When delafossite TaAgN2 ((11-20) plane strained biaxially by +1%) is calculated with PBE, the computed smallest direct gap is 1.251 eV.

When Mo6Rb5As3S3 (P-6m2) (NSP calculation) is calculated with r²SCAN+rVV10, the density is 5.18 g/cm³, the cohesive energy is 4.03 eV/atom and the states at Fermi level is 0.199 per eV per atom.

We ran r²SCAN+rVV10 on Sn2Hf5Te4S8 (C2/m) and found that its energy of formation is -1.32 eV/atom.

When Gd2MnC4 (I222) is calculated with r2SCAN, the density is 7.26 g/cm³, the cohesive energy is 6.27 eV/atom and the states at Fermi level is 0.24 per eV per atom.

When Hg3AsTeBr (P3) is calculated with r²SCAN+rVV10, the density is 7.67 g/cm³, the energy above competing phases is 64 meV/atom and the cohesive energy is 1.73 eV/atom.

When ReLaC (P4_2/mmc) is calculated with PBE, the density is 9.61 g/cm³, the cohesive energy is 6.45 eV/atom and the states at Fermi level is 0.99 per eV per atom.

When NbLi7O4F4 (Fmm2) is calculated with HSE06, the energy of formation is -2.75 eV/atom.

In experiments on bulk AgGaS2 (chalcopyrite, I-42d), the band gap is 2.7 eV (298 K). When tetragonal silver gallium sulfide (110) (slab thickness = 6.1 Å) is calculated with HSE06+D3(BJ)-ATM, the computed band gap is 2.95 eV.

When a 2D sheet of 4H-tin disulfide (thickness 1 layer) is calculated with PBE+D3(BJ), the cleavage energy is 0.32 J/m2.

We ran r2SCAN on CdLiPS4 (I-4) and found that its electronic permittivity is 4.33, its lowest optical vibration at Γ is 61 cm⁻¹, its highest vibration at Γ, with the longitudinal shift is 585 cm⁻¹ and its mean frequency of the polar vibrations is 91 cm⁻¹.

When InLuRb2F6 (R3) is calculated with HSE06, the computed least direct gap is 5.27 eV.

We ran PBEsol on HSE06 bands + spin-orbit coupling on AlBP2 (P3m1) ((11-20) plane strained biaxially by -1%) and found that its electron mobility at 300 K (mean over directions) is 818.1 cm²/(V s), its electron mobility at 300 K (in the strained plane, on average) is 690.0 cm²/(V s), its electron mobility at 300 K (normal to the strained plane) is 1074 cm²/(V s), its hole mobility at 300 K (mean over directions) is 391.1 cm²/(V s), its hole mobility at 300 K (in the strained plane, on average) is 454.1 cm²/(V s) and its hole mobility at 300 K (normal to the strained plane) is 265.2 cm²/(V s).

We ran r2SCAN on rubidium tetrafluoroborate (RbBF4) (F-43m) and found that its electronic permittivity is 1.75, its lowest optical vibration is -38 cm⁻¹ and its highest vibration at Γ, with the longitudinal shift is 1142 cm⁻¹.

When In3AlSc2N6 (P2/m) is calculated with r2SCAN, the mean distance from Sc to its 6 nearest neighbours is 2.252 Å and the mean distance from Al to its 6 nearest neighbours is 2.148 Å.

Measurements on Zn2CaSb2 (P-3m1) find a band gap of 0.26 eV (polycrystal, thermal gap from the Seebeck maximum). When Zn2CaSb2 (P-3m1) is calculated with r2SCAN (remark: doubtful: the gap is so narrow that the bands may be crossed or inverted), the computed band gap is 0.11 eV.

When AlCo2Mo (P4/mmm) is calculated with r2SCAN, the lowest optical phonon at the zone centre (negative if imaginary) is 174.1 cm⁻¹.